Simulation summary

Formula; Space group; Theory; Remark; Result; experiment
Ga2InNi5; I4/mmm; DFT-r2SCAN; -; "reflectance (450 nm) 38 %; reflectance (550 nm) 53 %; reflectance (633 nm) 60 %; reflectance (650 nm) 61 %"; -
In0.5Al0.5As0.0625P0.9375/GaAs heterojunction grown on GaAs(110); -; HSE06+SOC; -; "hole barrier from the first layer into the second -0.687 eV; calculated first layer's gap 2.115 eV; calculated second layer's gap 1.304 eV"; -
Ni2ZrSn; Fm-3m; DFT-PBE; -; lattice constant a 6.315 Å; a = 6.266 Å (diffraction)
thiospinel FeCo2S4; -; DFT-r2SCAN; -; "energy above hull 21 meV/atom; cohesive energy 4.23 eV/atom; density 4.65 g/cm³"; -
Ta2WS4Se2; P-6m2; r2SCAN-L; -; density of states within about 0.2 eV of the Fermi level 0.602 states/eV per atom; -
Ir3LaB2; P6/mmm; DFT-r2SCAN; -; "density 14.69 g/cm³; energy above competing phases 41 meV/atom; cohesive energy 6.99 eV/atom; states at Fermi level 0.31 per eV per atom"; -
La0.5Y0.5Sc0.75In0.25O3/PbTi0.5Ge0.5O3 heterojunction grown on SrTiO3(001); -; a dielectric-dependent hybrid+SOC; this method failed a lab check: barrier for electrons; electron barrier from the first layer into the second -2.538 eV; -
Ni4SrGeP2; P4/mmm; DFT-r2SCAN; -; calculated band gap 0.00 eV; -
Ba3La4O9; R32; DFT-HSE06; -; calculated smallest direct gap 4.415 eV; -
Bi2Sn2Ag3Cu3; Pm; DFT-HSE06; doubtful; density of states within about 0.2 eV of the Fermi level 0.332 states/eV per atom; -
GaZnSrBa; R3m; DFT-PBEsol; -; "lowest optical phonon at the zone centre (negative if imaginary) 53.06 cm⁻¹; resistivity from phonons at 300 K (in the basal plane) 122.5 μΩ cm; resistivity from phonons at 300 K (along c) 278.5 μΩ cm; electron-phonon coupling constant λ 0.782; electrons' mean free path at 300 K 1.863 nm"; -
ordered Sr0.5Ca0.5FeAsF; P4mm; DFT-r2SCAN; -; "energy above hull 4 meV/atom; cohesive energy 4.60 eV/atom; density 5.10 g/cm³"; -
AlGa2S4; P-3m1; DFT-HSE06; -; calculated band gap 2.44 eV; -
NiNbTi4; P4/mmm; DFT-r2SCAN; -; "shear modulus 36.6 GPa; Young's modulus 101 GPa; Poisson ratio 0.38; density 5.91 g/cm³; hydrostatic bulk modulus 136 GPa; universal anisotropy index 3.1"; -
copper zinc silicon sulfide (Cu2ZnSiS4); Pc; DFT-r2SCAN; -; "elastic constant (C11) 176 GPa; elastic constant (C12) 51.3 GPa; elastic constant (C13) 49.1 GPa; elastic constant (C22) 139 GPa; elastic constant (C23) 64.7 GPa; elastic constant (C33) 133 GPa"; -
Zn3AgCa2Ge4; P-4m2; DFT-r2SCAN; -; "mean Bader charge (Ca) 1.42 e; mean Bader charge (Ag) -0.34 e; mean Bader charge (Zn) 0.04 e; mean Bader charge (Ge) -0.65 e"; -